DFT results

compound	space group	system	method	remark	result	experimental value
perovskite PrMnO3	-	-	r²SCAN+U	-	N(EF) 0.034 per eV per atom	-
La2PdIrIn4	Amm2	-	SCAN	-	density of states within about 0.4 eV of the Fermi energy 0.556 states/eV per atom	-
Cs3TlHg2Br8	P-3m1	-	r²SCAN+rVV10	-	volume per atom 40.2 Å3/atom	-
KMgAs	P4/nmm	-	r²SCAN+rVV10	-	K-site Vzz 0.117 ×10²¹ V/m²; potassium electric field gradient (EFG) asymmetry parameter 0.00; absolute value of eQV_zz/h at the potassium nucleus 0.171 MHz; highest ν_NQR(K) 0.086 MHz; Mg-site Vzz 0.56 ×10²¹ V/m²; magnesium electric field gradient (EFG) asymmetry parameter 0.00	-
In2AlGaSbAs3	Cm	-	GGA-PBEsol	-	θD from elastic constants 264.7 K	-
BaSrNiWO6	F-43m	temperature: 300, mass of: O, mass: 4.0	Boltzmann equation in r²SCAN+U, with O's mass set to 4	without scattering by spins	r2SCAN+U Boltzmann-transport lattice thermal conductivity κ_lat at 300 K, averaged over x, y and z, with the mass of one element artificially changed 3.97 W/m·K; largest eigenvalue of the κl tensor at 300 K (Peierls–Boltzmann equation, r2SCAN+U, mass of one species rescaled) 3.97 W/m·K; κ_lat along the lowest-conductivity axis (T = 300 K, BTE, r²SCAN+U, mass of one atomic species changed) 3.97 W/m·K; κL,max/κL,min at 300 K with the mass of one element modified (r²SCAN+U, BTE) 1.00; average isotopically pure lattice thermal conductivity at 300 K (BTE, r2SCAN+U, atomic mass of one element modified) 3.99 W/m·K; κ_lat(300 K) along the a axis from the BTE with r2SCAN+U force constants and mass substitution on one element 3.97 W/m·K	-
durangite (NaAl(AsO4)F)	-	-	r²SCAN	-	εs 7.2	-
Ba2HfPdO6	Fm-3m	-	HSE	-	calculated bandgap 2.89 eV	-
pyrite-type RuO2	-	-	RPBE	-	C33 434 GPa; C44 151 GPa; C66 151 GPa	C44 = 144 GPa (Brillouin scattering)
Y2Pd3ZnAl4	P-4m2	-	r²SCAN	-	absorption cross section per unit volume of a small sphere in water from 400 to 700 nm 32 μm²/μm³; absorption cross section per unit volume of a small sphere in water from 700 to 1350 nm 3.9 μm²/μm³	-
Rh2PdCu9	P4/mmm	-	r²SCAN	-	average interband dielectric loss factor ε″ over the 800–2500 nm band 34	-
Ca2PtAg	P21/m	-	r²SCAN	-	theoretical density 6.53 g cm⁻³; energy relative to the most stable decomposition products -1 meV atom⁻¹; E_coh per atom 3.86 eV per atom; DOS(EF) 0.35 per eV per atom	-
YCu4Ge2	Cmmm	-	r²SCAN	-	plasma energy 6.00 eV; root mean square (RMS) electron velocity on the Fermi surface 8.76 ×10⁵ m/s; figure of merit ρ0λ 12.4 ×10⁻¹⁶ Ω m²; plasma frequency along the direction where it is lowest 5.52 eV; maximum plasma frequency 6.69 eV; resistivity scaling figure of merit ρλ for the best axis 10.6 ×10⁻¹⁶ Ω m²	-
CuBrCl3	P-1	-	r²SCAN+rVV10	-	mean net atomic charge of Cu from Bader analysis 1.00 e; mean net atomic charge of Br from Bader analysis 0.06 e; mean net atomic charge of Cl from Bader analysis -0.36 e	-
GaAl4N2P3	I-4m2	-	GGA-PBEsol	-	arithmetic mean of the Voigt and Reuss shear moduli 58.20 GPa; VRH Young's modulus 149.3 GPa; C11 206.7 GPa; C12 67.23 GPa; C13 90.60 GPa; C33 132.7 GPa	-
Pt3Ga	P4/mbm	-	r²SCAN	-	calculated bandgap 0.00 eV	-
SrAgAu	P-6m2	-	r²SCAN	-	minimum Ag–Au interatomic distance 2.74 Å; minimum Sr–Au interatomic distance 3.39 Å	-
Pt8Cu2ZnHg	I4/mmm	-	MACE-MPA-0 (machine-learned potential)	-	volume per atom 15.2 Å3/atom	-
Ru3CuAl4	P4/mmm	-	r²SCAN+SOC	-	volume per atom 13.2 Å3/atom	-
Gd3Co3Ga	Cmcm	-	r²SCAN	-	Ga 4s PDOS per atom integrated over occupied states 1.2; DOS-weighted average of E − EF over occupied Ga 4s states -6.87 eV; Ga 4p PDOS per atom integrated over occupied states 2.5; DOS-weighted average of E − EF over occupied Ga 4p states -2.48 eV	-
Cu2HgSiSe4	I-42m	(001) biaxial strain, ε = -4.5%	HISS+SOC	-	calculated bandgap 1.76 eV	-
ScPd8Bi2	Immm	-	r²SCAN	-	unscreened Drude plasma frequency ħω_p 4.10 eV; smallest principal Drude plasma energy ħω_p 3.22 eV; −ε1/ε2 at 633 nm 0.19; opaque-surface solar absorptance α_sol 39 %; fraction of daylight transmitted by a 10-nm-thick film 23 %; width of the energy range where the principal components of Re ε differ in sign 0.00 eV	-
Co2Rh3PtNi2	Cm	-	HSE	doubtful: it includes the strain energy of another functional's geometry	ΔHf -0.23 eV per atom	-
HfAuLi2	F-43m	-	HSE	-	density of states within about 0.2 eV of the Fermi energy 1.150 states/eV per atom; average Fermi velocity 1.881 10⁵ m/s	-
VPd4Zn	P4/mmm	-	r²SCAN	-	elastic tensor component C11 250 GPa; elastic tensor component C12 88.8 GPa; elastic tensor component C13 156 GPa; elastic tensor component C33 209 GPa; elastic tensor component C44 89.7 GPa; elastic tensor component C66 41.6 GPa	-
Ir4Si5	P21/m	holes	HSE06 + SOC	-	thermopower S with 1e+18 carriers/cm³ at 600 K -3 μV/K; thermopower S with 1e+19 carriers/cm³ at 600 K -3 μV/K; thermopower S with 1e+20 carriers/cm³ at 600 K -3 μV/K; thermopower S with 1e+21 carriers/cm³ at 600 K -4 μV/K	-
Ir2SnSi2	I4/mmm	-	r²SCAN	-	N(EF) 0.34 per eV per atom	-
Rb4NaCe3O8	R-3m	-	r²SCAN+U	-	N(EF) 0.73 per eV per atom	-
K2Cu2Cl7	P-1	-	r²SCAN+rVV10	-	energy separation to the next valence band of the same spin 0.01 eV	-
SrIn2N2	P63/mmc	-	HSE	-	calculated largest energy gap near the Fermi level 1.125 eV; calculated electronic gap between occupied and empty levels 1.125 eV	-
Sr2Pd3Sn5	Ibam	119Sn Mössbauer spectroscopy	r²SCAN	-	average Mössbauer isomer shift (IS) referenced to CaSnO3 or SnO2 2.00 mm/s	-
CuMg5Cl12	C2/m	-	r²SCAN+rVV10	-	in-plane effective mass of holes 18 m₀; density-of-states mass md* for holes 11 m₀; effective density of states in the valence band at 300 K 9.7e+20 cm^-3; energy separation to the next valence band of the same spin 0.92 eV; energy distance to the opposite-spin VBM 0.38 eV	-